Calculated properties

We ran DFT (PBEsol) on TaTiSi (P-62m) (remark: doubtful) and found that its phonon-limited resistivity at 300 K is 98.3 μΩ cm.

We ran r2SCAN with HSE06 band edges on F_O in P2O5 (Fdd2) (Wyckoff 16b, (x, y, z) = (0.08, 0.31, 0.02)) and found that its transition level above valence band (+1/-1) is 4.49 eV and its transition level below conduction band (+1/-1) is 3.13 eV.

We ran RPBE on the (001) surface of La2PbBi intermetallic (Pmmn) and found that its adsorption energy of whole N2 in RPBE is -0.47 eV.

When Ca3NiSi3 (C2/m) is calculated with r2SCAN meta-GGA, the permittivity at 633 nm (ε1) is 6.6 and the permittivity at 633 nm (ε2) is 14.

When zirconium gallium carbide (Zr2GaC) (R3m) is calculated with r2SCAN meta-GGA, the interband ε2 (0.5 eV) is 31, the interband ε2 (0.75 eV) is 35, the interband ε2 (1 eV) is 21, the interband ε2 (1.25 eV) is 19, the interband ε2 (1.5 eV) is 19 and the interband ε2 (2 eV) is 13.

When KSi2P3 (C2/c) is calculated with DFT-LDA, the computed band gap is 0.88 eV.

We ran r2SCAN meta-GGA on Na2BSO4F3 (P-1) (remark: without LO-TO splitting) and found that its highest zone-center phonon is 1243 cm⁻¹. When it is measured, the highest zone-centre phonon is 1236 cm⁻¹ (powder, FT-IR).

When V_Ta in γ-TaON (Wyckoff site 4i, x = 0.19, y = 0, z = 0.8) is calculated with r2SCAN with HSE06 band edges, the transition level above valence band (+1/-5) is 2.12 eV and the transition level below conduction band (+1/-5) is 1.26 eV.

We ran r2SCAN+U on magnesium iron chromium oxide (MgFeCrO4) (P4_122) (temperature: 300 K) and found that its lattice thermal conductivity (a) is 34 W/(m K), its lattice thermal conductivity (b) is 34 W/(m K) and its lattice thermal conductivity (c) is 35 W/(m K).

When Co3Pt2 intermetallic (P-3m1) (biaxial ε∥ = +1.5%, (0001) plane) is calculated with EAM (force field), the energy relative to the unstrained cell is 5.635 meV/atom and the mean in-plane stress, positive in tension is 4.604 GPa.

We ran r2SCAN meta-GGA on Mg3Rh4Zn intermetallic (R-3m) and found that its states at the Fermi level per eV per atom of its element (Rh 4d) is 0.64 and its states at the Fermi level per eV per atom of its element (Zn 3d) is 0.027.

We ran r2SCAN shifted to the HSE06 gap+SOC on barium bismuth magnesium fluoride (BaBiMgF7) (P2_1/c) and found that its refractive index at 589 nm (at 12° from a) is 1.63, its refractive index at 589 nm (at 16° from c) is 1.65 and its refractive index at 589 nm (along b) is 1.66.

When zinc aluminum selenide (Zn3Al2Se6) (R3) is calculated with r2SCAN meta-GGA (remark: without LO-TO splitting), the highest zone-center phonon is 364 cm⁻¹.

We ran r2SCAN+rVV10 on luzonite-type In3GaAs4 (P-43m) and found that its specific heat at 300 K is 0.266 J/(g K).

We ran r2SCAN+rVV10 on a cubic Li (110)/orthorhombic Ga (100) junction and found that its work of separation is 1.73 J/m², its shortest distance across is 2.55 Å and its contact potential is -1.17 eV.

When the O_As-Se_As complex in zinc-blende GaAs is calculated with HSE06 hybrid DFT, the binding energy (positive if they attract) (Fermi level at the valence band's top) is -0.16 eV.